revPBE run on Bi2CdS4 (C2/m) finished: V/N = 27.4 Å3/atom
r2SCAN run on Sr2CeIrO6 (P21/c) finished: V/N = 14.1 Å3/atom [experiment: volume = 14.07 Å³/atom (diffraction)]
r2SCAN run on Mo₂Ni₆Rh (C2/m) finished: V/N = 11.8 Å3/atom
r2SCAN run on NiHfON (P21/m) finished: V/N = 10.5 Å3/atom
r2SCAN run on ZrMo₄ (R3̄m) finished: V/N = 16.6 Å3/atom
r2SCAN run on Sc₃GaS₆ (R3) finished: V/N = 20.5 Å3/atom
r2SCAN+rVV10 run on 6H-B Ba₃NiSb₂O₉ finished: V/N = 13.8 Å3/atom [experiment: volume = 14.15 Å³/atom (diffraction)]
r2SCAN run on ZrCoGa (P6̄2m) finished: V/N = 15.3 Å3/atom